DFT results

HSE predicts that Co4Ni in Immm, #71 (remark: doubtful: the cell isn't fully relaxed) has a DOS within ~0.2 eV of E_F of 0.313 states/eV per atom, a DOS spin polarization near E_F of -32.47 % and a largest atomic spin magnetic moment of 2.131 Bohr magnetons.
HSEsol gives SrAg2Al2 in P4/nmm, #129 (remark: doubtful) a DOS within ~0.2 eV of E_F of 0.430 states/eV per atom.
MS-B86bl predicts that PtB in P-3m1, #164 has a DOS within ~0.2 eV of E_F of 0.094 states/eV per atom.
BLYP predicts that L1₁-ordered PtCu has a DOS within ~0.2 eV of E_F of 0.464 states/eV per atom and a mean magnitude of the group velocity on the Fermi surface of 6.968 10⁵ m/s.
TM gives CeScSi in I4/mmm a DOS within ~0.2 eV of E_F of 2.514 states/eV per atom, a DOS spin polarization near E_F of 51.01 % and a largest atomic spin magnetic moment of 0.871 Bohr magnetons. When CeScSi (P-1) is measured, the ordered moment is 1.51 μB (for Ce, 1.5 K, neutron powder diffraction).
HSE predicts that Ni2Ag2Zn in I4/mmm, #139 has a DOS within ~0.2 eV of E_F of 0.250 states/eV per atom, a Voigt–Reuss–Hill shear modulus of 47.94 GPa, an aggregate Young's modulus Y (VRH) of 127.2 GPa, a single-crystal elastic constant C11 of 176.6 GPa, a single-crystal elastic constant C12 of 84.63 GPa and a single-crystal elastic constant C13 of 107.9 GPa.
rSCAN gives face-centered cubic Pd a DOS within ~0.2 eV of E_F of 2.165 states/eV per atom, a mean magnitude of the group velocity on the Fermi surface of 2.925 10⁵ m/s, a ħω_p (directional average) of 7.298 eV and a ⟨ρλ⟩ (orientational average) of 4.412 10⁻¹⁶ Ω m². As measured, it has a plasma energy of 5.67 eV (from infrared Drude fit, optical).
r2SCAN+SOC predicts that TiBiO3 in Pm-3m, #221 has a DOS within ~0.2 eV of E_F of 0.616 states/eV per atom.
r²SCAN predicts that RuCuCo in Pmm2 has a DOS within ~0.2 eV of E_F of 0.808 states/eV per atom, a DOS spin polarization near E_F of -42.26 % and a largest atomic spin magnetic moment of 2.017 Bohr magnetons.
optPBE-vdW gives Nb2Cr3Fe in R-3m, #166 a DOS within ~0.2 eV of E_F of 1.454 states/eV per atom, a DOS spin polarization near E_F of 10.95 % and a largest atomic spin magnetic moment of 0.811 Bohr magnetons.
LAK gives CrFeH in Pmma, #51 (ε_biax = +1.5% in the (100) plane) a DOS within ~0.2 eV of E_F of 0.727 states/eV per atom.
GGA-PBEsol gives Pt2NiTi3 in R3m, #160 a DOS within ~0.2 eV of E_F of 1.060 states/eV per atom.